DFT results

When an ultrathin sheet of cadmium diiodide (two layers, parallel, I over a deeper I) is calculated with r²SCAN, the calculated smallest direct gap is 2.988 eV. We ran r²SCAN on cubic dizirconium carbide (space group Fd-3m) and found that its magnetization M is 0.00 μ_B/atom. We ran r²SCAN on RhNbO4 (space group Imma) and found that its E_compound − E_competing phases is 19 meV/atom. When osbornite (titanium(III) nitride) (+2% uniaxial strain along [111], other dimensions held) is calculated with PBEsol, the electrical resistivity at 300 K is 15.8 uOhm cm. Experimentally, unstrained TiN (Fm-3m) has a resistivity of 21.7 μΩ cm (bulk). When PtAg (space group R-3m) (on the lattice of PtCu) is calculated with EAM (force field), the min. optical phonon freq. at Γ (imag. as negative) is 105.3 cm^-1. When Ir2NiSi6 (space group P-3m1) is calculated with PET-OMat-S (machine-learned potential), the atomic volume is 14.9 Å^3/atom. When Li3In4Ge4 (space group P-43m) is calculated with r²SCAN, the integrated solar absorptance A_sol of an optically flat surface is 59 %, the −Re(ε)/Im(ε) at a wavelength of 300 nm is 0.42, the R at 300 nm is 60 %, the T_vis (daylight, 10 nm thick film) is 35 % and the difference in reflectivity between polarization directions at a wavelength of 300 nm is 0 points. We ran PBEsol+DMFT at 1200 K, paramagnetic on lithium chromate(V) (space group Pmn2_1) (double counting: following, kelvin: 1200) and found that its DMFT-calculated electronic gap of the paramagnet is 0.0 eV, its correlation-induced mass enhancement calculated with DMFT is 1.7, its Sommerfeld coefficient γ per formula unit from DMFT is 66.9 mJ/(mol K²), its maximum persistent local magnetic moment along one axis in the paramagnetic state (DMFT) is 1.0 μ_B and its max. local √⟨m_z²⟩ (DMFT) is 1.79 μ_B. When TaRuCN (space group P3m1) is calculated with r2SCAN+D3(BJ) (remark: doubtful: it includes the strain energy of another functional's geometry), the E_f is 0.02 eV per atom. When BaMgHg (space group P4/nmm) is calculated with linear response in PBEsol, the λ is 0.46. We ran r2SCAN+rVV10 on Cs2TiOF4 (space group P4mm) and found that its atomic volume is 21.1 Å^3/atom. We ran r2SCANh on Cs2PdAu2(CN)4 (space group P-1) and found that its calculated electronic band gap is 2.92 eV. When the (110) facet of B2 RuTi (space group Pm-3m) (12.9 Å film) is calculated with r²SCAN, the surface energy per unit area is 2.82 J/m^2. When PtP2H2 (space group Fd-3m) is calculated with r2SCAN+rVV10, the E_f is -0.20 eV per atom. When NbTa (space group Pm-3m) is calculated with r²SCAN, the e-ph coupling constant is 1.225 and the conduction-electron mean free path at 300 K is 2.852 nm. In experiments on NbTa (alloy, Im-3m), the electron–phonon coupling constant is 0.708 (by McMillan's formula). When Si(OH)2F2 (space group P21/c) is calculated with r2SCAN+rVV10, the ρ_calc is 3.13 g/cc and the cohesive energy (E_coh) is 4.77 eV per atom.